Computed values

* Sr2TaNbN2O4 in P4cc, pressure: 2.5 GPa: HSE lattice parameter along the a axis 5.552 Å, unit-cell edge length c 8.444 Å, mass density 6.905 g/cm^3, mean NN distance 2.047 Å, minimum distance from N to its nearest neighbors 1.811 Å, distance from N to its farthest first-shell neighbor 1.867 Å
* fcc Ar in Fm-3m, at 3 GPa: HSE06+D3 lattice parameter along the a axis 4.861 Å, mass density 2.310 g/cm^3, mean NN distance 3.437 Å, minimum distance from Ar to its nearest neighbors 3.437 Å, distance from Ar to its farthest first-shell neighbor 3.437 Å, relative change in volume ΔV/V0 -32.66 %; vs experiment: Ar (fcc, Fm-3m) at ambient pressure: a = 5.31 Å (4 K), density = 1.771 g/cm³ (0 K)
* Mg2Rh5AlB2 in P4/mbm, C substituting for B, 1 in 8: r²SCAN lattice parameter along the a axis 9.325 Å, unit-cell edge length c 2.902 Å, ⟨dNN⟩ (dopant site, 6-fold coordination) 2.130 Å, volume change per atom -0.177 %
* alpha-LiBO2: GGA-PBEsol lattice parameter along the a axis 5.806 Å, b 4.363 Å, unit-cell edge length c 6.453 Å, β angle 114.14 degrees; vs experiment: a = 5.853, b = 4.346 Å (monoclinic, infinite BO2 chains, single crystal, P2_1/c setting, single-crystal XRD, on the paper's own axes)
* Zn3N2 in Ia-3, Co substituting for Zn, 1 in 24: r²SCAN lattice parameter along the a axis 9.712 Å, ⟨dNN⟩ (dopant site, 4-fold coordination) 2.074 Å, volume change per atom -0.130 %
* SrH2PbO2BrCl in Cm, +1% uniaxial deformation along [100]: r²SCAN lattice parameter along the a axis 11.56 Å, b 4.015 Å, unit-cell edge length c 7.309 Å, mass density 4.891 g/cm^3, mean NN distance 1.779 Å, minimum distance from Sr to its nearest neighbors 2.486 Å
* Ni2AsSe2, sheet, two layers, parallel, Se over As: r2SCAN+D3(BJ) lattice parameter along the a axis 3.566 Å, mean NN distance 2.372 Å, thickness d from the bottommost to the topmost atom 12.55 Å, distance between the centres of the two layers 7.712 Å
* Au2CuAlTe4 in Aem2, at 1 GPa: r²SCAN lattice parameter along the a axis 8.605 Å, b 8.574 Å, unit-cell edge length c 12.20 Å, mass density 7.340 g/cm^3, mean NN distance 2.599 Å, minimum distance from Cu to its nearest neighbors 2.538 Å
* NaVO2F2 in P2_1, Ti atom occupying a vanadium lattice site, 1/4 substitution: HSE lattice parameter along the a axis 6.478 Å, b 3.545 Å, unit-cell edge length c 7.293 Å, ⟨dNN⟩ (dopant site, 5-fold coordination) 1.889 Å, volume change per atom 1.579 %
* Sc3InGaN5 in Imm2, -4.5% biaxial strain in the (001) plane: HSE lattice parameter along the a axis 3.018 Å, b 4.315 Å, unit-cell edge length c 16.19 Å, mass density 6.133 g/cm^3, mean NN distance 2.149 Å, minimum distance from Ga to its nearest neighbors 2.111 Å
* Nb3IrPt2 in P4/mmm: r²SCAN lattice parameter along the a axis 2.821 Å, unit-cell edge length c 12.10 Å, mass density 14.85 g/cm^3, mean NN distance 2.800 Å, smallest interatomic separation 2.779 Å
* ZnO in F-43m: HSE lattice parameter along the a axis 4.570 Å, mass density 5.663 g/cm^3, mean NN distance 1.979 Å, minimum distance from O to its nearest neighbors 1.979 Å, distance from O to its farthest first-shell neighbor 1.979 Å; vs experiment: a = 4.47 Å (zinc-blende); ZnO (zincite, P63mc): density = 5.66 g/cm³ (293 K)
* EuZn2P2 in P-3m1: DFT-LDA lattice parameter along the a axis 3.977 Å, unit-cell edge length c 6.636 Å; vs experiment: a = 4.086, c = 7.006 Å (single crystal, 293 K, single-crystal XRD)